Calculated properties

At the r²SCAN+U level, PbMoP2O8 (C2/c) shows a pressure coefficient of the band gap dE_g/dP of 6.9 meV/GPa, a calculated V(dE_g/dV) of -0.52 eV, a calculated rate of change of the minimum vertical gap with the natural logarithm of volume of -0.55 eV, a fractional change in magnetic moment per fractional change in volume of 0.21 and a modulus of hydrostatic compression of 74.7 GPa.

At the DFT-r2SCAN level, NbGaBa₂O₆ (Fm3̄m) shows a pressure coefficient of the band gap dE_g/dP of 16.6 meV/GPa, a calculated V(dE_g/dV) of -2.80 eV, a calculated rate of change of the minimum vertical gap with the natural logarithm of volume of -2.66 eV and a modulus of hydrostatic compression of 169 GPa.

At the r²SCAN+U level, TiMnSr₂O₆ (P4/mmm) shows a pressure coefficient of the band gap dE_g/dP of 24.4 meV/GPa, a calculated V(dE_g/dV) of -4.58 eV, a calculated rate of change of the minimum vertical gap with the natural logarithm of volume of -4.59 eV, a fractional change in magnetic moment per fractional change in volume of 0.46 and a modulus of hydrostatic compression of 188 GPa.

At the r²SCAN+rVV10 level, C₆H₁₅BrN₃NaO₃ (P31c) shows a pressure coefficient of the band gap dE_g/dP of 110 meV/GPa, a calculated V(dE_g/dV) of -2.53 eV, a calculated rate of change of the minimum vertical gap with the natural logarithm of volume of -2.62 eV and a modulus of hydrostatic compression of 23.1 GPa.

At the DFT-r2SCAN level, K3PdHS2O6Cl2 (Cmc21) shows a pressure coefficient of the band gap dE_g/dP of -23.8 meV/GPa, a calculated V(dE_g/dV) of 0.46 eV, a calculated rate of change of the minimum vertical gap with the natural logarithm of volume of 0.41 eV and a modulus of hydrostatic compression of 19.4 GPa.

According to DFT-r2SCAN, SnMgCs₂ (Cmcm) has a pressure coefficient of the band gap dE_g/dP of -80.1 meV/GPa, a calculated V(dE_g/dV) of 0.92 eV, a calculated rate of change of the minimum vertical gap with the natural logarithm of volume of 0.92 eV and a modulus of hydrostatic compression of 11.5 GPa.

According to DFT-r2SCAN, ScCuS₂ (P2/m) has a pressure coefficient of the band gap dE_g/dP of -30.6 meV/GPa, a calculated V(dE_g/dV) of 2.41 eV, a calculated rate of change of the minimum vertical gap with the natural logarithm of volume of 0.51 eV and a modulus of hydrostatic compression of 78.9 GPa.

At the DFT-r2SCAN level, Al₃ScC₃ (P6₃/mmc) shows a pressure coefficient of the band gap dE_g/dP of -6.2 meV/GPa, a calculated V(dE_g/dV) of 1.10 eV, a calculated rate of change of the minimum vertical gap with the natural logarithm of volume of 0.19 eV and a modulus of hydrostatic compression of 176 GPa.

At the DFT-r2SCAN level, Zn₄Dy₈Ba₅O₂₁ (I4/m) (remark: 4f levels left out) shows a pressure coefficient of the band gap dE_g/dP of 0.8 meV/GPa, a calculated V(dE_g/dV) of -0.10 eV, a calculated rate of change of the minimum vertical gap with the natural logarithm of volume of -0.24 eV and a modulus of hydrostatic compression of 134 GPa.

According to r²SCAN+U, CrLaGeO₅ (Pbam) has a pressure coefficient of the band gap dE_g/dP of 17.3 meV/GPa, a calculated V(dE_g/dV) of -3.11 eV, a calculated rate of change of the minimum vertical gap with the natural logarithm of volume of -3.12 eV, a fractional change in magnetic moment per fractional change in volume of 0.17 and a modulus of hydrostatic compression of 180 GPa.

At the DFT-r2SCAN level, hexagonal Pr₂O₃ (remark: 4f levels left out) shows a pressure coefficient of the band gap dE_g/dP of 12.9 meV/GPa, a calculated V(dE_g/dV) of -1.61 eV, a calculated rate of change of the minimum vertical gap with the natural logarithm of volume of -0.03 eV and a modulus of hydrostatic compression of 125 GPa.

In experiments on As2Te3 (C2/m), the bulk modulus is 24 GPa (powder, high-pressure X-ray diffraction). At the r²SCAN+rVV10 level, beta′-As2Te3 (P21/m) shows a pressure coefficient of the band gap dE_g/dP of -229 meV/GPa, a calculated V(dE_g/dV) of 4.59 eV, a calculated rate of change of the minimum vertical gap with the natural logarithm of volume of 5.08 eV and a modulus of hydrostatic compression of 20.1 GPa.

According to DFT-r2SCAN, BiAgCs₂F₆ (Fm3̄m) has a pressure coefficient of the band gap dE_g/dP of -32.9 meV/GPa, a calculated V(dE_g/dV) of 1.43 eV, a calculated rate of change of the minimum vertical gap with the natural logarithm of volume of 0.49 eV and a modulus of hydrostatic compression of 43.4 GPa.

According to r²SCAN+U, Co₂Y₅O₁₂ (P1) has a pressure coefficient of the band gap dE_g/dP of -7.3 meV/GPa, a calculated V(dE_g/dV) of 1.20 eV, a calculated rate of change of the minimum vertical gap with the natural logarithm of volume of 0.98 eV, a fractional change in magnetic moment per fractional change in volume of 0.77 and a modulus of hydrostatic compression of 166 GPa.

At the r²SCAN+U level, Ni6OF11 (Cm) shows a pressure coefficient of the band gap dE_g/dP of -34.3 meV/GPa, a calculated V(dE_g/dV) of 4.22 eV, a fractional change in magnetic moment per fractional change in volume of 0.05 and a modulus of hydrostatic compression of 123 GPa.

At the r²SCAN+rVV10 level, C₈H₂₀Cu₃N₂O₁₄P₄ (P1̄) shows a pressure coefficient of the band gap dE_g/dP of -17.0 meV/GPa, a calculated V(dE_g/dV) of 0.53 eV, a calculated rate of change of the minimum vertical gap with the natural logarithm of volume of 0.70 eV, a fractional change in magnetic moment per fractional change in volume of 0.02 and a modulus of hydrostatic compression of 31.2 GPa.

According to DFT-r2SCAN, Zn₂Sr₂Sb₂O (P6₃/mmc) has a pressure coefficient of the band gap dE_g/dP of -28.3 meV/GPa, a calculated V(dE_g/dV) of 1.53 eV, a calculated rate of change of the minimum vertical gap with the natural logarithm of volume of -1.26 eV and a modulus of hydrostatic compression of 54.1 GPa.

At the r²SCAN+U level, Ba5V5O14 (C2/m) shows a pressure coefficient of the band gap dE_g/dP of -29.0 meV/GPa, a calculated V(dE_g/dV) of 2.83 eV, a fractional change in magnetic moment per fractional change in volume of -0.06 and a modulus of hydrostatic compression of 97.5 GPa.

According to r²SCAN+U, MnSO₄F (C2/c) has a pressure coefficient of the band gap dE_g/dP of 17.6 meV/GPa, a calculated V(dE_g/dV) of -0.91 eV, a calculated rate of change of the minimum vertical gap with the natural logarithm of volume of -0.91 eV, a fractional change in magnetic moment per fractional change in volume of 0.07 and a modulus of hydrostatic compression of 51.6 GPa.

At the r²SCAN+rVV10 level, In₂SiTe₆ (C2/c) shows a pressure coefficient of the band gap dE_g/dP of -176 meV/GPa, a calculated V(dE_g/dV) of 2.00 eV, a calculated rate of change of the minimum vertical gap with the natural logarithm of volume of 0.73 eV and a modulus of hydrostatic compression of 11.4 GPa.

According to r²SCAN+rVV10, Au₂CaF₁₂ (C2) has a pressure coefficient of the band gap dE_g/dP of -69.9 meV/GPa, a calculated V(dE_g/dV) of 1.38 eV, a calculated rate of change of the minimum vertical gap with the natural logarithm of volume of 1.56 eV and a modulus of hydrostatic compression of 19.7 GPa.

At the r²SCAN+rVV10 level, BiCdBaF (P4/nmm) shows a pressure coefficient of the band gap dE_g/dP of -14.2 meV/GPa, a calculated V(dE_g/dV) of 0.58 eV, a calculated rate of change of the minimum vertical gap with the natural logarithm of volume of 0.58 eV and a modulus of hydrostatic compression of 40.9 GPa.

At the DFT-r2SCAN level, PtGeSe (P2₁3) shows a pressure coefficient of the band gap dE_g/dP of 26.9 meV/GPa, a calculated V(dE_g/dV) of -3.65 eV, a calculated rate of change of the minimum vertical gap with the natural logarithm of volume of -1.98 eV and a modulus of hydrostatic compression of 135 GPa.

At the DFT-r2SCAN level, AlGaLa₂O₆ (C2/m) shows a pressure coefficient of the band gap dE_g/dP of 1.3 meV/GPa, a calculated V(dE_g/dV) of -0.25 eV, a calculated rate of change of the minimum vertical gap with the natural logarithm of volume of 0.15 eV and a modulus of hydrostatic compression of 194 GPa.

According to r²SCAN+rVV10, Hg(IO3)2 (P21) has a pressure coefficient of the band gap dE_g/dP of 10.5 meV/GPa, a calculated V(dE_g/dV) of -0.50 eV, a calculated rate of change of the minimum vertical gap with the natural logarithm of volume of -0.55 eV and a modulus of hydrostatic compression of 47.2 GPa.

According to r²SCAN+rVV10, C₁₄H₁₀Ag₂N₂O₉ (C2/c) has a pressure coefficient of the band gap dE_g/dP of -137 meV/GPa, a calculated V(dE_g/dV) of 2.70 eV, a calculated rate of change of the minimum vertical gap with the natural logarithm of volume of 2.64 eV and a modulus of hydrostatic compression of 19.7 GPa.

According to r²SCAN+rVV10, HfTlPS₅ (P1̄) has a pressure coefficient of the band gap dE_g/dP of -99.5 meV/GPa, a calculated V(dE_g/dV) of 1.73 eV, a calculated rate of change of the minimum vertical gap with the natural logarithm of volume of 2.05 eV and a modulus of hydrostatic compression of 17.4 GPa.

At the DFT-r2SCAN level, Nb₂CuLaO₇Br (P4/mmm) shows a pressure coefficient of the band gap dE_g/dP of -1.0 meV/GPa, a calculated V(dE_g/dV) of 0.16 eV, a calculated rate of change of the minimum vertical gap with the natural logarithm of volume of -0.88 eV, a fractional change in magnetic moment per fractional change in volume of 0.47 and a modulus of hydrostatic compression of 154 GPa.

At the DFT-r2SCAN level, Ta₃LiO₈ (P2₁/c) shows a pressure coefficient of the band gap dE_g/dP of 13.9 meV/GPa, a calculated V(dE_g/dV) of -1.66 eV, a calculated rate of change of the minimum vertical gap with the natural logarithm of volume of -1.82 eV and a modulus of hydrostatic compression of 120 GPa.

According to DFT-r2SCAN, orthorhombic Sr₂Ge (Pnma) has a pressure coefficient of the band gap dE_g/dP of -28.2 meV/GPa, a calculated V(dE_g/dV) of 0.84 eV, a calculated rate of change of the minimum vertical gap with the natural logarithm of volume of 0.84 eV and a modulus of hydrostatic compression of 29.7 GPa.

At the DFT-r2SCAN level, IrInBa₂O₆ (C2/m) shows a pressure coefficient of the band gap dE_g/dP of 0.7 meV/GPa, a calculated V(dE_g/dV) of -0.10 eV, a calculated rate of change of the minimum vertical gap with the natural logarithm of volume of -0.53 eV, a fractional change in magnetic moment per fractional change in volume of 0.05 and a modulus of hydrostatic compression of 128 GPa.

According to r²SCAN+U, Fe₂GeO₅ (P1̄) has a pressure coefficient of the band gap dE_g/dP of 2.8 meV/GPa, a calculated V(dE_g/dV) of -0.40 eV, a calculated rate of change of the minimum vertical gap with the natural logarithm of volume of 0.56 eV, a fractional change in magnetic moment per fractional change in volume of 0.04 and a modulus of hydrostatic compression of 142 GPa.